First-principles data

## CaTi2O5 (space group No. 59)
r2SCAN results
vibrational entropy (50 K): 6.4 J/(mol K)
vibrational entropy (100 K): 29.6 J/(mol K)
vibrational entropy (200 K): 89.6 J/(mol K)
vibrational entropy (298 K): 142.4 J/(mol K)
vibrational entropy (600 K): 259.2 J/(mol K)
vibrational entropy (1000 K): 356.0 J/(mol K)

## Y2HfS5 (space group No. 62)
r2SCAN results
vibrational entropy (50 K): 17.6 J/(mol K)
vibrational entropy (100 K): 66.4 J/(mol K)
vibrational entropy (200 K): 161.6 J/(mol K)
vibrational entropy (298 K): 230.4 J/(mol K)
vibrational entropy (600 K): 363.2 J/(mol K)
vibrational entropy (1000 K): 464.0 J/(mol K)

## BiO(IO3) (space group Pca21)
r²SCAN+rVV10 results
vibrational entropy (50 K): 18.0 J/(mol K)
vibrational entropy (100 K): 50.4 J/(mol K)
vibrational entropy (200 K): 108.0 J/(mol K)
vibrational entropy (298 K): 153.0 J/(mol K)
vibrational entropy (600 K): 245.4 J/(mol K)
vibrational entropy (1000 K): 318.6 J/(mol K)

## InCrCl6 (space group No. 5)
r²SCAN+U+rVV10 results
vibrational entropy (50 K): 30.4 J/(mol K)
vibrational entropy (100 K): 86.4 J/(mol K)
vibrational entropy (200 K): 184.0 J/(mol K)
vibrational entropy (298 K): 254.4 J/(mol K)
vibrational entropy (600 K): 388.0 J/(mol K)
vibrational entropy (1000 K): 488.0 J/(mol K)

## BaMn2Sb2 (space group No. 139)
r²SCAN+rVV10 results
vibrational entropy (50 K): 35.5 J/(mol K)
vibrational entropy (100 K): 89.0 J/(mol K)
vibrational entropy (200 K): 163.5 J/(mol K)
vibrational entropy (298 K): 211.0 J/(mol K)
vibrational entropy (600 K): 296.5 J/(mol K)
vibrational entropy (1000 K): 360.0 J/(mol K)

## ilmenite-type MgGeO3 (space group R-3)
r2SCAN results
vibrational entropy (50 K): 1.5 J/(mol K)
vibrational entropy (100 K): 10.0 J/(mol K)
vibrational entropy (200 K): 39.0 J/(mol K)
vibrational entropy (298 K): 69.0 J/(mol K)
vibrational entropy (600 K): 140.5 J/(mol K)
vibrational entropy (1000 K): 200.5 J/(mol K)
observed: MgGeO3 (phase not stated): standard entropy = 70.5 J/(mol K) (298 K)

## MnRuSe2 (space group No. 115)
r²SCAN+rVV10 results
vibrational entropy (50 K): 17.2 J/(mol K)
vibrational entropy (100 K): 48.4 J/(mol K)
vibrational entropy (200 K): 100.4 J/(mol K)
vibrational entropy (298 K): 136.4 J/(mol K)
vibrational entropy (600 K): 203.6 J/(mol K)
vibrational entropy (1000 K): 254.0 J/(mol K)

## bismuth tellurochloride (BiTeCl) (space group No. 186)
r²SCAN+rVV10 results
vibrational entropy (50 K): 27.0 J/(mol K)
vibrational entropy (100 K): 62.7 J/(mol K)
vibrational entropy (200 K): 109.2 J/(mol K)
vibrational entropy (298 K): 138.0 J/(mol K)
vibrational entropy (600 K): 189.6 J/(mol K)
vibrational entropy (1000 K): 227.7 J/(mol K)
observed: standard entropy = 143.9 J/(mol K) (298 K, from decomposition vapour pressure data)

## erbium hydroxide (Er(OH)3) (space group No. 176)
r2SCAN results
vibrational entropy (50 K): 7.0 J/(mol K)
vibrational entropy (100 K): 24.5 J/(mol K)
vibrational entropy (200 K): 66.5 J/(mol K)
vibrational entropy (298 K): 104.3 J/(mol K)
vibrational entropy (600 K): 191.1 J/(mol K)
vibrational entropy (1000 K): 263.2 J/(mol K)
observed: standard entropy = 128.6 J/(mol K) (hexagonal, 298 K)

## Ca2CdTeO6 (space group No. 14)
r2SCAN results
vibrational entropy (50 K): 14 J/(mol K)
vibrational entropy (100 K): 54 J/(mol K)
vibrational entropy (200 K): 138 J/(mol K)
vibrational entropy (298 K): 209 J/(mol K)
vibrational entropy (600 K): 361 J/(mol K)
vibrational entropy (1000 K): 483 J/(mol K)

## brownmillerite-type La2Co2O5
r²SCAN+U results
vibrational entropy (50 K): 21.6 J/(mol K)
vibrational entropy (100 K): 66.6 J/(mol K)
vibrational entropy (200 K): 155.7 J/(mol K)
vibrational entropy (298 K): 225.9 J/(mol K)
vibrational entropy (600 K): 369.0 J/(mol K)
vibrational entropy (1000 K): 480.6 J/(mol K)

## PbTaF7 (space group No. 11)
r2SCAN results
vibrational entropy (50 K): 36.9 J/(mol K)
vibrational entropy (100 K): 90.9 J/(mol K)
vibrational entropy (200 K): 180.9 J/(mol K)
vibrational entropy (298 K): 251.1 J/(mol K)
vibrational entropy (600 K): 393.3 J/(mol K)
vibrational entropy (1000 K): 504.0 J/(mol K)

## SnBSe3 (space group No. 1)
r²SCAN+rVV10 results
vibrational entropy (50 K): 27.5 J/(mol K)
vibrational entropy (100 K): 67.0 J/(mol K)
vibrational entropy (200 K): 126.5 J/(mol K)
vibrational entropy (298 K): 168.0 J/(mol K)
vibrational entropy (600 K): 249.0 J/(mol K)
vibrational entropy (1000 K): 311.0 J/(mol K)

## beta-silver molybdate (Ag2MoO4)
r2SCAN results
vibrational entropy (50 K): 44.8 J/(mol K)
vibrational entropy (100 K): 95.9 J/(mol K)
vibrational entropy (200 K): 172.9 J/(mol K)
vibrational entropy (298 K): 226.8 J/(mol K)
vibrational entropy (600 K): 334.6 J/(mol K)
vibrational entropy (1000 K): 420.0 J/(mol K)
observed: standard entropy = 219.9 J/(mol K) (298.15 K, low-temperature calorimetry)

## Li2Ba2US5 (space group No. 12)
r2SCAN results
vibrational entropy (50 K): 38 J/(mol K)
vibrational entropy (100 K): 109 J/(mol K)
vibrational entropy (200 K): 230 J/(mol K)
vibrational entropy (298 K): 317 J/(mol K)
vibrational entropy (600 K): 483 J/(mol K)
vibrational entropy (1000 K): 609 J/(mol K)

## MnTiO4 (space group No. 14)
r²SCAN+U results
vibrational entropy (50 K): 2.4 J/(mol K)
vibrational entropy (100 K): 13.8 J/(mol K)
vibrational entropy (200 K): 51.0 J/(mol K)
vibrational entropy (298 K): 88.8 J/(mol K)
vibrational entropy (600 K): 175.2 J/(mol K)
vibrational entropy (1000 K): 247.8 J/(mol K)

## A15 Mo3Ga
r2SCAN results
vibrational entropy (50 K): 5.2 J/(mol K)
vibrational entropy (100 K): 28.4 J/(mol K)
vibrational entropy (200 K): 77.2 J/(mol K)
vibrational entropy (298 K): 112.4 J/(mol K)
vibrational entropy (600 K): 179.2 J/(mol K)
vibrational entropy (1000 K): 229.6 J/(mol K)

## Fe2P-type barium chloride (BaCl2)
r²SCAN+rVV10 results
vibrational entropy (50 K): 18.3 J/(mol K)
vibrational entropy (100 K): 49.2 J/(mol K)
vibrational entropy (200 K): 93.3 J/(mol K)
vibrational entropy (298 K): 121.8 J/(mol K)
vibrational entropy (600 K): 173.1 J/(mol K)
vibrational entropy (1000 K): 210.9 J/(mol K)
observed: BaCl2 (Pnma): standard entropy = 123.7 J/(mol K) (298.15 K, evaluated compilation)

## NiAsO4 (space group I41md)
r²SCAN+U results
vibrational entropy (50 K): 2.4 J/(mol K)
vibrational entropy (100 K): 14.4 J/(mol K)
vibrational entropy (200 K): 51.0 J/(mol K)
vibrational entropy (298 K): 87.6 J/(mol K)
vibrational entropy (600 K): 173.4 J/(mol K)
vibrational entropy (1000 K): 244.8 J/(mol K)

## RbZn(SO4)Cl (space group No. 14)
r2SCAN results
vibrational entropy (50 K): 36.8 J/(mol K)
vibrational entropy (100 K): 88.8 J/(mol K)
vibrational entropy (200 K): 163.2 J/(mol K)
vibrational entropy (298 K): 217.6 J/(mol K)
vibrational entropy (600 K): 332.0 J/(mol K)
vibrational entropy (1000 K): 426.4 J/(mol K)

## germanium nitride (Ge3N4) (space group No. 220)
r2SCAN results
vibrational entropy (50 K): 3.5 J/(mol K)
vibrational entropy (100 K): 18.9 J/(mol K)
vibrational entropy (200 K): 60.9 J/(mol K)
vibrational entropy (298 K): 100.1 J/(mol K)
vibrational entropy (600 K): 195.3 J/(mol K)
vibrational entropy (1000 K): 277.2 J/(mol K)
observed: Ge3N4 (phase not stated): standard entropy = 167 J/(mol K) (298 K)

## Ba2YInS5 (space group No. 36)
r²SCAN+rVV10 results
vibrational entropy (50 K): 38.7 J/(mol K)
vibrational entropy (100 K): 109.8 J/(mol K)
vibrational entropy (200 K): 227.7 J/(mol K)
vibrational entropy (298 K): 308.7 J/(mol K)
vibrational entropy (600 K): 459.9 J/(mol K)
vibrational entropy (1000 K): 573.3 J/(mol K)

## double perovskite Ca2InSbO6
r2SCAN results
vibrational entropy (50 K): 10 J/(mol K)
vibrational entropy (100 K): 45 J/(mol K)
vibrational entropy (200 K): 128 J/(mol K)
vibrational entropy (298 K): 199 J/(mol K)
vibrational entropy (600 K): 351 J/(mol K)
vibrational entropy (1000 K): 473 J/(mol K)

## Ca3Sc2(SeO3)6 (space group No. 167)
r2SCAN results
vibrational entropy (50 K): 49 J/(mol K)
vibrational entropy (100 K): 171 J/(mol K)
vibrational entropy (200 K): 418 J/(mol K)
vibrational entropy (298 K): 618 J/(mol K)
vibrational entropy (600 K): 1050 J/(mol K)
vibrational entropy (1000 K): 1401 J/(mol K)